Ag2Zn3F8 in C2/m, holes
functional: HSE06 + spin-orbit coupling
remark: The holes are so heavy that they may hop rather than move in bands, which the calculation assumes
maximum PF/τ at 300 K: 15 ×10¹⁰ W/(m K² s)
maximum PF/τ at 600 K: 16 ×10¹⁰ W/(m K² s)
maximum PF/τ at 900 K: 14 ×10¹⁰ W/(m K² s)

BaSnGe3O9 in P-6c2
functional: r²SCAN
bulk modulus: 103 GPa

cubic aluminium trifluoride in Im-3
functional: DD-RSH-CAM
calculated Eg^dir − Eg (DD-RSH-CAM): 0.00 eV

Sr2CdGe2OS6 in P-421m
functional: revPBE+D3
unit-cell parameter a: 9.587 Å
cell parameter along the c axis: 6.167 Å
experiment: a = 9.573 Å (tetragonal)

monoclinic Rb2ScSbSe4 in P2/m
functional: GGA-PBEsol
total (electronic + ionic) dielectric constant: 22.7

monoclinic Ca2Tc3O8 (calcium technetium oxide) in C2/m
functional: r²SCAN
dNN(Tc–O): 1.96 Å
dNN(Ca–O): 2.28 Å

Tl2InP2S7 in C2/m
functional: HSE
calculated E_gap: 2.61 eV

tetragonal HfTa4As5 (hafnium tantalum arsenide) in I41, (123)-oriented surface
functional: r2SCAN+rVV10
γ_surf: 2.00 J/m²

triclinic C18H36N8O8S2 in P-1
functional: r2SCAN+rVV10
conduction-band effective mass along a: 1.9 m0
electron effective mass at 6° from the b axis: 8.8 m0

monoclinic Tl2InPuBr6 (thallium indium plutonium bromide) in P21/c
functional: r2SCAN+U
net magnetic moment μ: 0.50 μB/atom

orthorhombic In5S5Br in Pmn21
functional: r²SCAN
B/G: 1.94
longitudinal sound velocity: 3.55 km/s
transverse acoustic velocity: 1.96 km/s
Debye velocity: 2.19 km/s
Debye temperature (ΘD): 223 K
minimum lattice thermal conductivity κ_min: 0.49 W m-1 K-1

orthorhombic Sr2Cu3Sn5 intermetallic in Ibam
functional: r²SCAN
maximum ρλ over the transport axes: 35.8 ×10⁻¹⁶ Ω m²

C54 titanium digermanide in Fddd, biaxially strained by +0.5% in the (001) plane
functional: optB86b-vdW
average volume per atom: 16.2 Å3/atom
experiment: unstrained TiGe2 (Fddd): volume = 15.97 Å³/atom (diffraction)

β-ferrous molybdate
functional: r2SCAN+U
E_hull: 19 meV per atom
crystal density: 4.33 g/cc
experiment: density = 4.368 g/cm³ (β (MnMoO4 type, monoclinic), X-ray density)

tetragonal La5Co2Ga intermetallic in I4/mcm
functional: r²SCAN
average atomic basin volume of lanthanum from Bader analysis: 26.5 Å³
average atomic basin volume of cobalt from Bader analysis: 24.1 Å³
average atomic basin volume of gallium from Bader analysis: 33.3 Å³

tetragonal CsCaLaNi6P6 in P4/nmm
functional: r²SCAN
crystal density: 5.51 g/cc
E_compound − E_competing phases: 28 meV per atom
E_coh: 4.51 eV per atom
electronic density of states at the Fermi level N(EF): 0.51 per eV per atom